At the r2SCAN level, tetragonal Al4NPAs2 (space group P-42m) (remark: without LO-TO splitting) shows a highest zone-center phonon frequency of 504 cm-1.
According to GFN1-xTB (tight binding), a sheet of TiS2 (+3% biaxial strain in its plane) (remark: without LO-TO splitting) has a highest zone-center phonon frequency of 287 cm-1.
According to MACE-MPA-0 (machine-learned potential), tetragonal Ba3Ni2O6 (space group I4/mmm) (remark: without LO-TO splitting) has a highest zone-center phonon frequency of 414 cm-1.
According to PBEsol, orthorhombic In2Ga3P3S3 (space group Pmm2) (remark: without LO-TO splitting) has a highest zone-center phonon frequency of 377 cm-1.
According to SevenNet-0 (machine-learned potential), monoclinic In2SbGaAlAs5 (space group Cm) (uniaxial [001] strain of +4.5%) (remark: without LO-TO splitting) has a highest zone-center phonon frequency of 291 cm-1.
At the r2SCAN+D3(BJ) level, Sb4O2S2TeSe (space group Cm) (remark: without LO-TO splitting) shows a highest zone-center phonon frequency of 594 cm-1.
At the r2SCAN level, antipolar orthorhombic zirconia (remark: without LO-TO splitting) shows a highest zone-center phonon frequency of 793 cm-1. Experimentally, ZrO2 (monoclinic, P21/c) has a highest zone-centre phonon of 757 cm⁻¹ (highest Raman-active mode, Raman spectroscopy).
According to SevenNet-l3i5+D3(BJ) (machine-learned potential), rhombohedral C4F6 (space group R-3m) (remark: without LO-TO splitting) has a highest zone-center phonon frequency of 2064 cm-1.
At the r2SCAN level, rhombohedral CuCd2Zn3O6 (space group R3) (remark: doubtful: the run may have ended in a false, metastable or unconverged electronic or spin state; without LO-TO splitting) shows a highest zone-center phonon frequency of 782 cm-1.
At the r2SCAN level, rhombohedral AgKH2 (space group R3m) (remark: without LO-TO splitting) shows a highest zone-center phonon frequency of 1027 cm-1.
According to PBEsol, tetragonal Zr2Ge (space group P4/nmm) (remark: without LO-TO splitting) has a highest zone-center phonon frequency of 253 cm-1.
At the PBEsol level, orthorhombic ReTiB2 (space group Amm2) (remark: without LO-TO splitting) shows a highest zone-center phonon frequency of 700 cm-1.
According to PET-MAD-S 1.6 (machine-learned potential), tetragonal K2CuAuI6 (space group I4/mmm) (remark: without LO-TO splitting) has a highest zone-center phonon frequency of 267 cm-1.
At the PBEsol level, monoclinic WNb5 (space group C2/m) (same cell size and shape as WMo5) (remark: without LO-TO splitting) shows a highest zone-center phonon frequency of 277 cm-1.
According to HSE06, rhombohedral La2FeTe (space group R-3m) (remark: without LO-TO splitting) has a highest zone-center phonon frequency of 164 cm-1.
According to MACE-MPA-0 (machine-learned potential), Nb3Ru5Cu4 (space group Pmmm) (remark: without LO-TO splitting) has a highest zone-center phonon frequency of 227 cm-1.
According to r2SCAN+U, BaCo2(P2O7)2 (space group P-1) (remark: without LO-TO splitting) has a highest zone-center phonon frequency of 1204 cm-1.
According to PBEsol, tetragonal HfSiSe4 (space group I4_1/amd) (remark: without LO-TO splitting) has a highest zone-center phonon frequency of 464 cm-1.
At the EAM (force field) level, tetragonal TiMo7 (space group P4/mmm) ((001) biaxial strain, ε = -1%) (remark: without LO-TO splitting) shows a highest zone-center phonon frequency of 307 cm-1.
According to r2SCAN, monoclinic Hf3SnO8 (space group P2) (remark: without LO-TO splitting) has a highest zone-center phonon frequency of 774 cm-1.
At the r2SCAN+U level, monoclinic ZnMnCr2F8 (space group C2/m) (remark: without LO-TO splitting) shows a highest zone-center phonon frequency of 521 cm-1.
According to PET-OMat-S (machine-learned potential), cubic TiRhCoZn (space group F-43m) (remark: without LO-TO splitting) has a highest zone-center phonon frequency of 233 cm-1.
At the r2SCAN+U level, rhombohedral Ga2AlCrO6 (space group R3) (remark: without LO-TO splitting) shows a highest zone-center phonon frequency of 711 cm-1.
At the PET-OMat-S (machine-learned potential) level, rhombohedral MgCd4S2Se3 (space group R3m) (remark: without LO-TO splitting) shows a highest zone-center phonon frequency of 304 cm-1.
At the MACE-MPA-0 (machine-learned potential) level, monoclinic Ba2SrMgS4 (space group P2/m) (remark: without LO-TO splitting) shows a highest zone-center phonon frequency of 252 cm-1.
According to PET-OMAD-S (machine-learned potential), orthorhombic scandium(III) sulfide (space group Immm) (same cell size and shape as Sc2Se3) (remark: without LO-TO splitting) has a highest zone-center phonon frequency of 296 cm-1.
At the MACE-MPA-0 (machine-learned potential) level, orthorhombic CuSn4 (space group Ccce) (remark: without LO-TO splitting) shows a highest zone-center phonon frequency of 136 cm-1.
At the PBEsol level, Fe2Pt3Ni (space group C2/m) (remark: without LO-TO splitting) shows a highest zone-center phonon frequency of 243 cm-1.
At the PBEsol level, orthorhombic copper germanium selenide ((010) biaxial strain, ε = -0.5%) (remark: without LO-TO splitting) shows a highest zone-center phonon frequency of 264 cm-1.
At the r2SCAN+U level, monoclinic cerium niobate (space group C2/c) (remark: without LO-TO splitting) shows a highest zone-center phonon frequency of 798 cm-1. Experimentally, CeNbO4 (C2/c) has a highest zone-centre phonon of 801.3 cm⁻¹ (polycrystal, Raman).
According to N12, NaPS2 (space group C2/c) (remark: without LO-TO splitting) has a highest zone-center phonon frequency of 493 cm-1.
According to PBEsol, monoclinic GeNbSi2C3Sn (space group Cm) (remark: without LO-TO splitting) has a highest zone-center phonon frequency of 762 cm-1.